We ran PBEsol+DMFT on the Co-Al compound Co3Al4 (space group R-3m) and found that its electronic heat capacity coefficient is 18.690 mJ/(mol K²).
We ran PBEsol+DMFT on rutile ruthenia (RuO2) (ε_biax = -2.25% in the (001) plane, all other strains zero) and found that its electronic heat capacity coefficient is 10.587 mJ/(mol K²). When RuO2 (P42/mnm) is measured, the Sommerfeld coefficient is 5.13 mJ/(mol K²) (from 1.1 to 10 K, from the heat capacity, on a single crystal).
When the Zr-Ta-Ru compound ZrTaRu (space group I4mm) is calculated with PBEsol+DMFT, the electronic heat capacity coefficient is 2.799 mJ/(mol K²).
When niobium(II) oxide (NbO) (space group R-3m) is calculated with PBEsol+DMFT, the electronic heat capacity coefficient is 2.608 mJ/(mol K²). As measured, NbO (ordered defect NaCl, Pm-3m) has a Sommerfeld coefficient of 2.48 mJ/(mol K²).
When the iron boride Fe3B2 (space group P4/mbm) (at 6 gigapascals) is calculated with PBEsol+DMFT, the electronic heat capacity coefficient is 76.60 mJ/(mol K²).
When Ti4Ir2Co4NiPtAl4 (space group I-42m) (uniaxially strained by +2% along [001]) is calculated with PBEsol+DMFT, the electronic heat capacity coefficient is 66.78 mJ/(mol K²).
When V3N (space group P6322) is calculated with PBEsol+DMFT, the electronic heat capacity coefficient is 17.692 mJ/(mol K²).
We ran PBEsol+DMFT on Zr3VS2Se6 (space group P3m1) and found that its electronic heat capacity coefficient is 71.96 mJ/(mol K²).
We ran PBEsol+DMFT on HfTiTa4 (space group F-43m) and found that its electronic heat capacity coefficient is 36.090 mJ/(mol K²).
We ran PBEsol+DMFT on the Ru-In-Pb compound RuInPb (space group Imma) and found that its electronic heat capacity coefficient is 5.607 mJ/(mol K²).
When Ta3MoSi2 (space group Fmm2) is calculated with PBEsol+DMFT, the electronic heat capacity coefficient is 12.360 mJ/(mol K²).
We ran PBEsol+DMFT on Ti2CGe MAX phase (space group P63/mmc) (+1% biaxial strain in the (10-10) plane) and found that its electronic heat capacity coefficient is 5.572 mJ/(mol K²). In experiments on unstrained Ti2CGe (P63/mmc), the Sommerfeld coefficient is 4.8 mJ/(mol K²) (at low temperatures, from the heat capacity).
When the Nb-Rh-Co compound NbRhCo4 (space group F-43m) is calculated with PBEsol+DMFT, the electronic heat capacity coefficient is 66.30 mJ/(mol K²).
We ran PBEsol+DMFT on the Sc-Ni-Zn compound ScNi2Zn (space group P4/mmm) and found that its electronic heat capacity coefficient is 4.920 mJ/(mol K²).
We ran PBEsol+DMFT on Mo2SSe2Te (space group P3m1) and found that its electronic heat capacity coefficient is 5.496 mJ/(mol K²).
We ran PBEsol+DMFT on the Pd-Ag-Sn compound Pd3Ag2Sn (space group P2/m) and found that its electronic heat capacity coefficient is 4.410 mJ/(mol K²).
When the W-Ti compound WTi (space group P42/mmc) is calculated with PBEsol+DMFT, the electronic heat capacity coefficient is 5.704 mJ/(mol K²).
When the (110) surface plane of Mo-Fe-Al compound MoFe2Al (space group Fm-3m) (4.1 Å thick) is calculated with PBEsol+DMFT (remark: not the ground state), the electronic heat capacity coefficient is 15.484 mJ/(mol K²).
When BaSr2RhO5 (space group Immm) is calculated with PBEsol+DMFT, the electronic heat capacity coefficient is 11.043 mJ/(mol K²).
We ran PBEsol+DMFT on the Ta-Ni-Al compound TaNi2Al (space group Immm) and found that its electronic heat capacity coefficient is 5.472 mJ/(mol K²). Experimentally, TaNi2Al (Heusler, Fm-3m) has a Sommerfeld coefficient of 10.008 mJ/(mol K²).
When the (010) surface plane of tantalum vanadium germanide TaVGe (space group Pnma) (5.1 Å thick) is calculated with PBEsol+DMFT, the electronic heat capacity coefficient is 26.031 mJ/(mol K²).
We ran PBEsol+DMFT on W3VCrN5 (space group R3m) (on the lattice of Nb3VCrN5) and found that its electronic heat capacity coefficient is 12.90 mJ/(mol K²).
We ran PBEsol+DMFT on the V-Mo-Ni compound VMoNi14 (space group Imm2) and found that its electronic heat capacity coefficient is 41.82 mJ/(mol K²).
When TiB3N4 (space group Pm) is calculated with PBEsol+DMFT, the electronic heat capacity coefficient is 4.832 mJ/(mol K²).
When Ti2AlN (space group P63/mmc) (+0.5% biaxial strain in the (0001) plane) is calculated with PBEsol+DMFT, the electronic heat capacity coefficient is 5.312 mJ/(mol K²). Measurements on unstrained Ti2AlN (MAX phase, P63/mmc) find a Sommerfeld coefficient of 5.92 mJ/(mol K²) (low-temperature heat capacity).
When Ca2LaPt2PdPb3 (space group Amm2) is calculated with PBEsol+DMFT, the electronic heat capacity coefficient is 12.096 mJ/(mol K²).
When the Zr-Ru-Rh compound Zr4RuRh (space group P4/mmm) is calculated with PBEsol+DMFT, the electronic heat capacity coefficient is 11.958 mJ/(mol K²).
We ran PBEsol+DMFT on Ti4S6TeSe (space group Cm) and found that its electronic heat capacity coefficient is 4.88 mJ/(mol K²).
When the Zr-Co compound Zr2Co (space group I4/mcm) is calculated with PBEsol+DMFT, the electronic heat capacity coefficient is 9.147 mJ/(mol K²). In the lab, it shows a Sommerfeld coefficient of 27.99 mJ/(mol K²) (at a low temperature, by calorimetry).
We ran PBEsol+DMFT on the Zr-Rh-Ni-Cu compound ZrRhNiCu (space group Pmmm) (uniaxially strained by +4.5% along [001]) and found that its electronic heat capacity coefficient is 1.672 mJ/(mol K²).
When the Nb-Co compound NbCo2 (space group P63/mmc) (+0.8% (0001) biaxial strain) is calculated with PBEsol+DMFT, the electronic heat capacity coefficient is 17.001 mJ/(mol K²). Experimentally, unstrained NbCo2 (MgCu2 type, Fd-3m) has a Sommerfeld coefficient of 18.9 mJ/(mol K²).
When the scandium ruthenium telluride Sc6RuTe2 (space group P-62m) is calculated with PBEsol+DMFT, the electronic heat capacity coefficient is 22.149 mJ/(mol K²).